Reported measurements

SnC4N2H6S2 (Pmmn, Z = 2, 174 K, diffraction) | experimental | unit-cell volume 417.7 Å³
Pr2NiO4 (P42/ncm, Z = 4, diffraction) | experimental | unit-cell volume 366.8 Å³
NaHoS2 (α-NaFeO2 type, R-3m, hexagonal axes, Z = 3, X-ray diffraction) | experimental | unit-cell volume 268.2 Å³
Al2GeO4F2 (Pnma, Z = 4, 302 K, diffraction) | experimental | unit-cell volume 364 Å³
KAg(CN)2 (trigonal (F5_10), P-31c, 36 atoms per cell) | experimental | unit-cell volume 827.8 Å³
UB2 (hexagonal, P6/mmm, 3 atoms per cell) | experimental | unit-cell volume 33.83 Å³
CsB3H8 (Ama2, 48 atoms per cell, diffraction) | experimental | unit-cell volume 571.5 Å³
AgCd (β, CsCl type, Pm-3m, 2 atoms per cell) | experimental | unit-cell volume 36.99 Å³
SeF6 (cubic, Im-3m, 14 atoms per cell, 193 K) | experimental | unit-cell volume 214.9 Å³
CeSb (NaCl type, Fm-3m, Z = 4) | experimental | unit-cell volume 263.6 Å³
Ni2P2O7 (P21/c, Z = 2, diffraction) | experimental | unit-cell volume 234.9 Å³
Ni3Si (β1, L1_2, Pm-3m, Z = 1, phase stable below 1040 C) | experimental | unit-cell volume 43.06 Å³